Simulation summary

crystal, space group, system, theory, remark, result, observed
TiTaC, I41md, -, PBEsol, -, softest optical mode frequency at q = 0 (negative if unstable) 136.4 1/cm; basal-plane resistivity due to electron-phonon scattering at 300 K 27.67 μΩ cm; phonon-limited resistivity along the c axis at 300 K 29.27 μΩ cm; electron-phonon coupling strength λ 0.360; electronic mean free path ℓ at 300 K 4.876 nm, -
tetragonal AuRb₅O₂Se, P4/mmm, -, HSE06, -, computed minimum direct energy gap 2.51 eV; computed band gap including spin-orbit coupling 2.30 eV; computed lowest direct bandgap including spin-orbit interaction 2.46 eV, -
HgCd2Te3, Cmc21, interstitial Te, r2SCAN+rVV10 with HSE06 band edges, -, ZPL energy for electron capture by the +1 charge state 0.79 eV; reorganisation energy λ for electron capture by a centre of charge +1 0.30 eV; PL peak position for radiative electron capture by the +1 charge state 0.49 eV; emission linewidth at 300 K for electron capture by the +1 charge state 0.29 eV, -
orthorhombic Ag₂BaGeSe₄, I222, F-for-Se substitution (F_Se), r2SCAN+rVV10 with HSE06 band edges, -, (1-/1+) charge transition level above the VBM 0.23 eV; (1-/1+) charge transition level below the CBM 0.70 eV, -
Sc10Ga3Bi3, P-62m, -, r²SCAN, -, main component Vzz of the EFG tensor at Ga 6.66 ×10²¹ V/m²; Ga quadrupolar asymmetry parameter ηQ 0.41; Ga quadrupolar coupling constant CQ (absolute value) 27.5 MHz; max. NQR freq. (Ga) 14.1 MHz; main component Vzz of the EFG tensor at Bi 27.4 ×10²¹ V/m²; Bi quadrupolar asymmetry parameter ηQ 0.12, -
IrF3, R-3c, interstitial Ir, r2SCAN with HSE06 band edges, -, (2-/1-) charge transition level above the VBM 3.12 eV; (2-/1-) charge transition level below the CBM 0.11 eV, -
tetragonal Mg₂BaGe₂, I4/mmm, -, HSE03+SOC, -, cell volume per atom 24.8 Å^3/atom, volume 24.71 Å³/atom (diffraction)
CaMn2Sb2, P-3m1, -, r2SCAN+rVV10, -, root-mean-square displacement of Ca along one axis at 0 K 0.055 angstrom; root-mean-square displacement of Mn along one axis at 0 K 0.049 angstrom; root-mean-square displacement of Sb along one axis at 0 K 0.039 angstrom, -
monoclinic SnFe₂I₈, C2/m, -, r2SCAN+U+rVV10, -, enthalpy of formation -0.30 eV atom⁻¹, -
Bi2Ti4O11, C2/m, "Ti vacancy, site 4i at 0.12 0 0.53, in the growth that favours it most", r2SCAN with HSE06 band edges, "By its imaginary polar vibration the perfect crystal would distort at 0 K, and these numbers are for the undistorted form", "formation energy (charge +2, Fermi level at VBM) 3.20 eV; formation energy (charge +1, Fermi level at VBM) 4.06 eV; formation energy (charge 0, Fermi level at VBM) 4.98 eV; formation energy (charge -1, Fermi level at VBM) 6.21 eV; formation energy (charge -2, Fermi level at VBM) 7.86 eV; formation energy (charge -4, Fermi level at VBM) 9.47 eV", -
monoclinic CrAgTl₂S₄, C2/c, -, r2SCAN+rVV10, -, μ0M 0.059 T; P(EF) 100 %, -
triclinic VNpLiO₆, P1̄, -, r2SCAN shifted to the HSE06 gap, -, zero-frequency electronic refractive index 1.92; electronic dielectric constant 3.67; 589 nm refractive index 1.96; long-wavelength birefringence 0.056; Δn(589 nm) 0.059; Abbe number Vd 31, -
orthorhombic Fe₃B₄, Immm, -, r²SCAN, -, iron 3d occupation number per atom 6.8; occupied Fe 3d band center relative to the Fermi level -3.01 eV; boron 2p occupation number per atom 2.7; occupied B 2p band center relative to the Fermi level -6.14 eV, -
chalcopyrite GaCuTe₂, -, at T = 300 K, r2SCAN+rVV10, -, median phonon MFP for thermal transport 200 nm; median group speed of heat-conducting phonon modes 2.1 km/s; median phonon lifetime (heat-carrying modes) 99 ps, -
monoclinic NH₅VBP₂O₉, P2₁/c, -, r2SCAN+U, -, average Bader volume of N 15.4 Å^3; average Bader volume of H 2.7 Å^3; average Bader volume of V 7.9 Å^3; average Bader volume of B 1.1 Å^3; average Bader volume of P 2.7 Å^3; average Bader volume of O 15.2 Å^3, -
tetragonal Nb₂ScC₂N, I4/mmm, spin-orbit: if heavy, linear response in r2SCAN, -, λep 0.68, -
monoclinic AlIn₂As₂Sb, Cm, "(0 1 0) surface plane, 10.8 Å thick", PET-OMAD-S (machine-learned potential), -, surface energy σ 0.52 J/m2, -
ZnV2O4, I41/amd, -, PBEsol+DMFT, -, maximum long-time d-shell magnetic moment in the paramagnetic phase 1.877 μB; largest unscreened (instantaneous) d-shell local moment 2.128 μB, -
tetragonal HgZnPd₂Pt₈, I4/mmm, -, r²SCAN, -, softest optical mode frequency at q = 0 (negative if unstable) 42.69 1/cm, -
TlInS2, R-3m, -, r²SCAN, -, main component Vzz of the EFG tensor at Tl -9.24 ×10²¹ V/m²; Tl quadrupolar asymmetry parameter ηQ 0.00; main component Vzz of the EFG tensor at In 1.92 ×10²¹ V/m²; In quadrupolar asymmetry parameter ηQ 0.00; In quadrupolar coupling constant CQ (absolute value) 35.8 MHz; max. NQR freq. (In) 5.97 MHz, -
B2 AlRu, Pm3̄m, -, PBEsol, -, cell volume per atom 13.2 Å^3/atom, volume 13.39 Å³/atom (diffraction)
La2MgZn3Ge4, P-4m2, -, r²SCAN, -, ρλ along the worst axis 62.2 ×10⁻¹⁶ Ω m², -
orthorhombic MoMgTeO₆, P2₁2₁2, H interstitial (Hᵢ), r2SCAN+rVV10 with HSE06 band edges, -, number of unpaired electrons per defect of charge +1 0.00; number of unpaired electrons per defect of charge 0 1, -
zircon-type VLuO₄, -, -, r²SCAN, -, mass density 6.29 g cm⁻³; energy relative to competing phases -196 meV atom⁻¹; E_coh per atom 6.64 eV atom⁻¹, "density 6.266 g/cm³ (zircon-type, single crystal, 296 K, X-ray density, single-crystal X-ray diffraction)"
anatase TiO₂, -, vacancy–F complex (V_Ti–F_O), HSE06, -, metastable (2-/1-) charge transition level above the VBM 2.10 eV; metastable (2-/1-) charge transition level below the CBM 1.55 eV; metastable (3-/2-) charge transition level above the VBM 1.10 eV; metastable (3-/2-) charge transition level below the CBM 2.55 eV, -
monoclinic AlNb₈C₄, C2/m, -, r²SCAN, -, mass density 7.30 g cm⁻³; energy relative to competing phases 63 meV atom⁻¹; E_coh per atom 7.11 eV atom⁻¹; DOS at the Fermi level 0.51 per eV per atom, -
orthorhombic Co₅Re, Pmmn, -, r²SCAN, the magnetic order is undecided, maximum local magnetic moment 1.65 μB; μ0M 1.16 T; modulus of the electron spin polarization P(EF) 40 %; min(E_non-FM) − EFM 3 meV per magnetic atom, -
tetragonal Co₄LaB₄, P4₂/n, "(1 3 0) surface plane, top layer B, then CoB", r²SCAN, -, surface energy σ 1.82 J/m2, -
monoclinic NpCa₂RbBr₈, P2/m, -, r2SCAN+U, -, enthalpy of formation -2.10 eV atom⁻¹, -
orthorhombic Mo₄VNb₃, Pmmm, -, r²SCAN, -, reflectivity at 450 nm 57 %; reflectivity at 550 nm 59 %; reflectivity at 633 nm 58 %; reflectivity at 650 nm 59 %, -
orthorhombic CdAs, Pbca, -, r2SCAN shifted to the HSE06 gap, -, zero-frequency electronic refractive index 4.02; electronic dielectric constant 16.2; 589 nm refractive index 4.75; long-wavelength birefringence 0.133; Δn(589 nm) 1.288; energy at which direct absorption first reaches 1 per micrometre 0.85 eV, -
tetragonal Sn₂BeMgAs₄, I4̄, -, HSE06 with spin–orbit coupling, -, intrinsic thermopower at 600 K with a scattering rate proportional to the density of states -639 μV K⁻¹; intrinsic thermopower at 900 K with a scattering rate proportional to the density of states -441 μV K⁻¹, -